Crystal	Symmetry	Case	Functional	Remark	Result	experiment
calcium thioaluminate	I$\bar{4}$, #82	compare: structure	DFT-LDA	-	volume in LDA 21.04 Å³ per atom; formation energy in LDA -1.430 eV per atom	-
stishovite (silicon(IV) oxide)	-	-3.6% strain along [110], no Poisson relaxation	GGA-PBEsol	-	mean distance to the nearest neighbour 1.752 Å; shortest distance from Si to its first shell of neighbours 1.741 Å; longest distance from Si to its first shell of neighbours 1.806 Å	-
RbBr$_2$	C2/m, #12	-	r²SCAN	-	electronic permittivity by r2SCAN 3.40	-
CsMn$_2$AsS	Cmcm, #63	-	r2SCAN+rVV10	-	density 4.65 g/cm³; energy above competing phases -41 meV/atom; cohesive energy 3.75 eV/atom	-
Be$_2$UO$_5$	R$\bar{3}$m, #166	-	r2SCAN+rVV10	-	bulk modulus 85 GPa	-
LiFe$_2$F$_6$	C2, #5	-	r2SCAN+U	-	density 3.91 g/cm³; energy above competing phases 9 meV/atom	-
Al$_2$BP$_3$	I$\bar{4}$m2, #119	-	GGA-PBEsol	-	volume 17.3 Å³/atom	-
SnSi$_2$	P3m1, #156	(11$\bar{2}$0) face, 4.1 Å thick hydrogen-passivated film	GGA-PBE	-	distance between the film's outermost nuclei other than H 2.240 Å; shortest distance between two atoms other than H 2.355 Å	-
AlB2-type magnesium diboride	-	(11$\bar{2}$0)-plane biaxial strain: -2.4%	GGA-PBEsol	-	lowest optical phonon at the zone centre (negative if imaginary) 361.2 cm⁻¹; electrons' mean free path at 300 K 22.50 nm	-
ZnAl4TcS8	Cm	-	r2SCAN+rVV10	-	volume 17.6 Å³/atom	-
KLaS2	R-3m	-	DFT-LDA	-	volume 27.3 Å³/atom	volume 28.79 Å³/atom (300 K, diffraction)
CuGaI$_4$	P$\bar{4}$2c, #112	-	r2SCAN+rVV10	-	volume 34.8 Å³/atom	CuGaI4 (I-4): volume 35.91 Å³/atom (diffraction)
Cs$_2$LiTbCl$_6$	Fm$\bar{3}$m, #225	-	r2SCAN+rVV10	-	depth of the self-trapped hole's level 2.88 eV; hole self-trapping energy 0.79 eV	-
SbGaNAs	Pmm2	-	AM05	-	density of states within about 0.2 eV of the Fermi level 0.234 states/eV per atom; mean Fermi velocity 5.893 10⁵ m/s; Drude plasma energy (mean over directions) 3.598 eV; resistivity times mean free path, ρλ (mean over directions) 25.33 10⁻¹⁶ Ω m²	-
half-Heusler LuAuSn	-	using the ScAuSn cell parameters	HSE	-	calculated smallest direct gap 1.907 eV	-
Ni2AsBr	P-4m2	-	GGA-PBE	-	volume 19.0 Å³/atom	-
bromine(I) chloride	P3$_1$21, #152	start: r²SCAN	GW (G0W0 from r2SCAN)	-	calculated band gap 3.15 eV	-
Ge$_2$Sc$_2$Se$_2$Te$_3$	Cm, #8	-	HSE	-	calculated smallest direct gap 1.342 eV	-
Mn2OSe	I-42d	-	BEEF-vdW	-	largest atomic moment 3.73 μB; magnetisation 0.00 T; lead of parallel spins over the best other order -278 meV per magnetic atom	-
BaZnBi2	I4/mmm	-	r2SCAN+rVV10	-	volume 31.6 Å³/atom	-
SbCuS$_2$	P3m1, #156	-	GGA-PBE	without LO-TO splitting	highest zone-center phonon 305 cm-1	SbCuS2 (chalcostibite, Pnma): highest zone-centre phonon 335 cm⁻¹ (film, Raman)
L10 NiCu	-	(101) face, 8.0-Å-thick slab	GGA-PBE	doubtful	density of states within about 0.2 eV of the Fermi level 1.264 states/eV per atom	-
Mn$_4$Te$_3$S	Cmcm, #63	-	r2SCAN+rVV10	-	formation energy -0.64 eV/atom	-
Ca$_2$AlSbO$_6$	R3, #146	-	r²SCAN	-	density 4.43 g/cm³; energy above competing phases 42 meV/atom; cohesive energy 5.49 eV/atom	-